DFT results

Formula	Symmetry	Functional	Estimated E_em (Ce³⁺, 5d→4f) [eV]
GdO₄Rb₂Sc	P3̄1m, trigonal	an estimate of Ce³⁺'s light (r2SCAN+U ΔSCF and a learned potential's force constants, scaled to measurement)	1.72
Li2Ba2Mg2Al2GeSiN8	P1	an estimate of Ce³⁺'s light (PBEsol ΔSCF and a learned potential's force constants, scaled to measurement)	2.17
Li3YB2N4	P-3m1	an estimate of Ce³⁺'s light (PBEsol ΔSCF and a learned potential's force constants, scaled to measurement)	2.31
Ba2SrCa2Si2N6	C2/c	an estimate of Ce³⁺'s light (r2SCAN+U ΔSCF and a learned potential's force constants, scaled to measurement)	0.88